r²SCAN gives Na3LiCu2S3 (P4/nmm) a density of 3.29 g cm⁻³, a decomposition energy (negative if stable) of 33 meV per atom and an E<sub>coh</sub> of 3.36 eV per atom.
LDA predicts that cubic cesium lead trifluoride has an atomic volume of 20.8 Å³ per atom. In experiments on CsPbF3 (Pm-3m), the volume is 21.77 Å³/atom (diffraction).
HSE gives cubic ScAuGe (No. 216) a theoretical bandgap energy of 0.54 eV.
r2SCAN, from the optical spectrum gives Y3CSb (Cmcm) (wavelength: 633, thickness: 10) a free-carrier plasma energy of 2.30 eV.
r²SCAN gives CoMnSi2N4 (Pc) a largest local moment of 3.83 μ_B, a magnetization of 0.28 T and a FM stabilisation energy against the most favourable competing order of -211 meV per magnetic atom.
GGA-PBEsol predicts that cubic boron phosphide ([111] axis strained uniaxially by -3%) has a static dielectric constant κ of 9.5. Experiment gives unstrained BP (F-43m) a static permittivity of 11.
GGA-PBE predicts that hexagonal CrCoAs (No. 189) has a density of 7.94 g cm⁻³, a decomposition energy (negative if stable) of 24 meV per atom, an E<sub>coh</sub> of 4.21 eV per atom and a total DOS at the Fermi energy of 0.82 per eV per atom.
r2SCAN+rVV10 predicts that rhombohedral KCON (No. 167) has an atomic volume of 13.7 Å³ per atom.
r2SCAN+rVV10 predicts that hexagonal SrHg<sub>2</sub>F<sub>6</sub> (No. 174) has an enthalpy of formation of -2.52 eV per atom.
r²SCAN gives ThIrSi (P63/mmc) an enthalpy of formation of -1.08 eV per atom.
HSE gives NiAs-type MgS (P63/mmc) a theoretical lowest direct band-gap energy E<sub>dir</sub> of 4.743 eV.
PBEsol0 predicts that Li2AgSb (F-43m) has a theoretical bandgap energy of 1.20 eV.
r²SCAN gives cubic LiSrTl<sub>2</sub> (No. 225) a theoretical bandgap energy of 0.00 eV.
GGA-PBE predicts that orthorhombic NiFeScO<sub>4</sub> (No. 74) has a theoretical bandgap energy of 0.83 eV.
PET-OMat-S (machine-learned potential) gives trigonal AlBP<sub>2</sub> (No. 156) (-0.5% (11-20) biaxial strain) an E(ε) − E(0) of 0.698 meV per atom and an average in-plane stress (tensile positive) of -1.367 GPa.
HSEsol predicts that trigonal cesium hexafluorostannate (No. 164) has a theoretical bandgap energy of 8.14 eV.
r2SCANh predicts that tetragonal SrCrO<sub>2</sub> (No. 123) has an electronic band gap (r2SCANh hybrid meta-GGA) of 1.69 eV and an E<sub>g</sub>,dir − E<sub>g</sub> (r2SCANh) of 0.51 eV.
r2SCAN+rVV10 gives triclinic NaCrBr<sub>3</sub> (No. 2) a density of 3.90 g cm⁻³, a decomposition energy (negative if stable) of 41 meV per atom and an E<sub>coh</sub> of 3.14 eV per atom.
r²SCAN gives hexagonal KCuSe (No. 194) an enthalpy of formation of -0.81 eV per atom.
GGA-PBE predicts that orthorhombic Li<sub>2</sub>YSi (No. 63) has a net magnetization of 0.00 μ_B/atom.
r2SCAN+rVV10 predicts that monoclinic Ge<sub>3</sub>Si<sub>2</sub>O<sub>9</sub> (No. 5) has a net magnetization of 0.00 μ_B/atom.
linear response in PBEsol gives orthorhombic AgSe<sub>2</sub> (No. 58) an electron-phonon coupling constant λ of 0.59.
r²SCAN gives rhombohedral CaYbO<sub>2</sub> (No. 166) a density of 7.41 g cm⁻³, a decomposition energy (negative if stable) of 11 meV per atom and an E<sub>coh</sub> of 5.63 eV per atom.
GGA-PBE predicts that hexagonal hafnium diboride (No. 191) (keeping the TiB<sub>2</sub> lattice) has a near-Fermi-level density of states (DOS, window half-width ≈ 0.2 eV) of 0.091 states/eV per atom.